First-principles data

indium(III) arsenide, Ni interstitial (Niᵢ), defect formation energy minimized over growth conditions
functional: r2SCAN+rVV10 with HSE06 band edges
remark: further charges may be stable
ΔEf(q = +3) with the Fermi energy at the VBM: 2.20 eV
ΔEf(q = +2) with the Fermi energy at the VBM: 1.76 eV
ΔEf(q = +1) with the Fermi energy at the VBM: 1.29 eV

ZnH₂SBr₂ (space group Cmc2₁)
functional: r2SCAN+rVV10
energy above the convex hull: 80 meV per atom
energy of cohesion: 2.58 eV/atom
density: 3.20 g/cm³

VPdTe₄, Fe at the vanadium position (Fe_V) in a sheet, substituted fraction x = 1/6
functional: DFT-r2SCAN
DOS within ~0.4 eV of EF: 0.458 states/eV per atom
spin polarisation in the vicinity of the Fermi level: 12.78 %
largest local spin magnetic moment μ_spin: 2.307 Bohr magnetons

LiY₇Si₈ (space group Pmmn)
functional: DFT-r2SCAN
weighted surface energy γ̄ (Wulff shape): 0.69 J m-2
Wulff area fraction of the main facet family: 58 %
ECS flatness: 2.63
elongation ratio of the Wulff shape: 1.26
ECS sphericity: 0.73
ΔEf (5 nm particle): -0.650 eV/atom

Hf₂RuRh (space group Pmma), 99Ru Mössbauer spectrum
functional: DFT-r2SCAN
δIS (Ru, rel. to Ru metal): -0.08 mm/s
nuclear quadrupole coupling constant of ruthenium: 0.04 mm/s
ruthenium electric field gradient (Vzz): 0.55 ×10²¹ V/m²
ηQ(Ru): 0.58

Cs₂SrPuO₆ (space group Fm3̄m), T = 300 K
functional: DFT-r2SCAN
median mean free path of heat-carrying phonons: 27 nm
median heat-carrier speed: 2.1 km s⁻¹
median heat-carrier lifetime: 13 ps

Nd₂Zn₁₅Ge₂ (space group R3̄m)
functional: DFT-PBEsol
V/N: 16 Å^3/atom
measured: volume 16.53 Å³/atom (diffraction)

Ba₂Ho(BO₃)₂Cl (space group P2₁/m), Mg at the Ho position (Mg_Ho), defect formation energy minimized over growth conditions
functional: r2SCAN with HSE06 band edges
remark: further charges may be stable
ΔEf(q = 0) with the Fermi energy at the VBM: 1.54 eV
ΔEf(q = -1) with the Fermi energy at the VBM: 3.03 eV

TaN/InAlP₂(110) interface
functional: r2SCAN with HSE06 band edges
remark: this method failed a lab check: a barrier's change between two contacts on one III–V crystal; this method failed a lab check: a barrier's change between two nitrides or other such compounds on Si or Ge
n-type barrier height: 0.77 eV
p-type barrier height: 1.46 eV

Pd6Cu2In (space group C2/m)
functional: DFT-r2SCAN
optical absorption per unit volume of a small spherical particle in water between 400 and 700 nm: 19 μm²/μm³
optical absorption per unit volume of a small spherical particle in water between 700 and 1350 nm: 3.8 μm²/μm³

MnFeS₂ (space group P4̄m2)
functional: r2SCAN+rVV10
Mn atomic magnetic moment μ(Mn): 3.80 Bohr magnetons
Fe atomic magnetic moment μ(Fe): -2.97 Bohr magnetons

Cs₄Tc₆Se₁₃ (space group C2/c)
functional: r2SCAN+rVV10
electron density-of-states effective mass: 12 m_0
electron effective density of states (Nc) at 300 K: 1.1e+21 per cm³
gap to the next-higher conduction band: 0.00 eV
mh: 2.4 m_0
hole DOS mass mdh: 2.5 m_0
effective density of states in the valence band at 300 K: 9.6e+19 per cm³

LaGaO₃(120) covered by Au(001)
functional: r2SCAN+rVV10 with HSE06 band edges
n-type barrier height: 2.95 eV

BaLaAgTe₃ (space group P2₁/m)
functional: r2SCAN+rVV10
stiffness coefficient c11: 45.4 GPa
stiffness coefficient c12: 26.8 GPa
stiffness coefficient c13: 23.1 GPa
stiffness coefficient c22: 73.4 GPa
stiffness coefficient c23: 20.2 GPa
stiffness coefficient c33: 61.6 GPa

CaAu₂Sb (space group Pmmm)
functional: DFT-r2SCAN
avg. Bader vol. (Ca): 13.5 Å^3
avg. Bader vol. (Au): 26.1 Å^3
avg. Bader vol. (Sb): 27.5 Å^3

Ga4GeSb2Te (space group I-42m)
functional: r2SCAN + spin-orbit coupling
remark: The undoped crystal's own electrons and holes change the coefficient by 10 μV/K or more up to 10¹⁸ per cm³ at 600 K and up to 10¹⁹ at 900 K, and the second set's often at heavier doping and lower temperature too. Those values, of which some even have their sign reversed, hang on the gap, and on giving electrons and holes the same relaxation time. r2SCAN usually makes a gap too narrow. HSE06 gives these bands a gap of 0.74 eV
undoped Seebeck coefficient at 300 K in the density-of-states scattering model: -455 μV K⁻¹
undoped Seebeck coefficient at 600 K in the density-of-states scattering model: -272 μV K⁻¹
undoped Seebeck coefficient at 900 K in the density-of-states scattering model: -198 μV K⁻¹